| Formula | Space group | System | Theory | Remark | Result | experiment |
|---|---|---|---|---|---|---|
| Sr₂Y₂Ge₂O | I4/mmm | - | r²SCAN | - | colour CIELAB (L*) 67; colour CIELAB (a*) 2; colour CIELAB (b*) -9; colour CIELAB (C*) 9 | - |
| Rb₂AgAs₃Se₆ | P2₁/c | Ba at the Rb position, at (0.28, 0.63, 0.61), Wyckoff 4e, for the growth condition that minimizes the defect's E_f | r²SCAN+rVV10 with HSE06 band edges | further charges may be stable | formation energy with Fermi level in mid gap 0.69 eV | - |
| Y₃Zr₃IrTe₂ | P6̄2m | - | r²SCAN | - | reflectance (450 nm) 38 %; reflectance (550 nm) 46 %; reflectance (633 nm) 54 %; reflectance (650 nm) 55 % | - |
| Rb5Hg3F12 | P-62m | - | r²SCAN | - | shear modulus 11.7 GPa; Young's modulus 31.3 GPa; Poisson ratio 0.34; density 5.31 g/cm³; hydrostatic bulk modulus 32.7 GPa; universal anisotropy index 0.19 | - |
| CaWO₄ (calcium tungsten oxide) | P2/c | (010)-oriented surface, outermost layer 2 O, subsurface Ca, from the bulk band edges | HSE06 | - | surface ionization energy 8.30 eV | - |
| DyNi(SO₄)(OH)₃ | Pnma | - | r²SCAN+U shifted to the HSE06 gap | - | refractive index at long wavelengths 1.70; electronic permittivity 2.88; refractive index at 589 nm 1.71; birefringence at long wavelengths 0.019; birefringence at 589 nm 0.020; Abbe number 67 | - |
| Hf₃Pt₂Si₃ | Cmcm | - | r²SCAN | - | states at the Fermi level 0.34 per eV per atom | - |
| AlGeP | P3m1 | neutral Ge vacancy defect, under Ge-rich growth conditions, 1a site at x = 0, y = 0, z = 0.74 | r²SCAN | - | formation energy 2.79 eV | - |
| YPd6Al | P4/mmm | - | r²SCAN | - | resistivity times mean free path along worst axis 17.2 ×10⁻¹⁶ Ω m² | - |
| NiPd₁₄Cu | Amm2 | - | r²SCAN | - | formation energy 0.01 eV per atom | - |
| Ba2Nb5O9 | P4/mmm | (101) surface | r²SCAN | - | surface energy 1.48 J/m² | - |
| RbK₃Au₂P₂ | Pm | neutral native Au interstitial, 32-atom supercell, elemental reference states | r²SCAN+D3(BJ) | doubtful | formation energy 1.68 eV | - |
| SrFeSi₂O₆ | Pbcn | - | r²SCAN+U | - | largest atomic moment 3.51 μB; magnetisation 0.00 T; lead of parallel spins over the best other order -2 meV per magnetic atom | - |
| Rb2Sn3Br8 | C2/m | - | r²SCAN+rVV10 | - | electron density of states mass 0.65 m_e; effective density of conduction states at 300 K 1.3e+19 per cm³; distance to the next conduction band 0.59 eV; hole mass 4.5 m_e; hole density of states mass 10 m_e; effective density of valence states at 300 K 8e+20 per cm³ | - |
| Cd₂Ge₃O₈ | C2/m | - | AMSET (on r²SCAN's bands) | - | mobility of electrons in the photodiode 194.1 cm²/(V s); mobility of holes in the photodiode 7.8 cm²/(V s) | - |
| epsilon-indium(II) selenide | P6̄m2 | -2% strain applied along the [0001] axis | mTASK | - | computed smallest direct gap 1.550 eV | unstrained InSe (P-6m2): band gap = 1.31 eV (4 K, near-band-edge photoluminescence peak) |
| Sr5CaMg4 | P4/mmm | - | PET-OMat-S (machine-learned potential) | without LO-TO splitting | highest zone-center phonon frequency 163 cm⁻¹ | - |
| (101̄1)-oriented PtMo₂N₃ surface | P6̄m2 | - | r²SCAN | - | surface energy 2.29 J/m² | - |
| CaBi6V4O20 | P-1 | holes | r²SCAN with spin–orbit coupling | - | Seebeck coefficient at 900 K (doping 1e+18 per cm³) 748 μV/K; Seebeck coefficient at 900 K (doping 1e+19 per cm³) 550 μV/K; Seebeck coefficient at 900 K (doping 1e+20 per cm³) 351 μV/K; Seebeck coefficient at 900 K (doping 1e+21 per cm³) 150 μV/K | - |
| glassy C₆₉H₁₃Si₁₁O₇ (density 2.649 g/cm³) | - | - | r²SCAN+rVV10 | a learned potential made the glass | Cahill-Pohl minimum thermal conductivity at 300 K 1.9 W/(m K); Cahill-Pohl minimum thermal conductivity at high temperature 3.5 W/(m K); longitudinal speed of sound 11.6 km/s; transverse speed of sound 6.72 km/s | - |
| Mg6ZnIn5 | P2/m | - | r²SCAN | - | shear modulus 20.5 GPa; Young's modulus 53.9 GPa; Poisson ratio 0.32; density 4.98 g/cm³; hydrostatic bulk modulus 48.7 GPa; universal anisotropy index 0.25 | - |
| Tl3PuSb2Se6 | C2/m | - | r²SCAN+rVV10 | - | formation energy -0.72 eV per atom | - |
| ScTi₂O₅ | Cc | - | r²SCAN+U and HSE06 | - | highest polar longitudinal frequency 796 cm-1 | - |
| BiAsSeTe2 | R-3m | - | HSE06 | - | computed band gap 0.59 eV | - |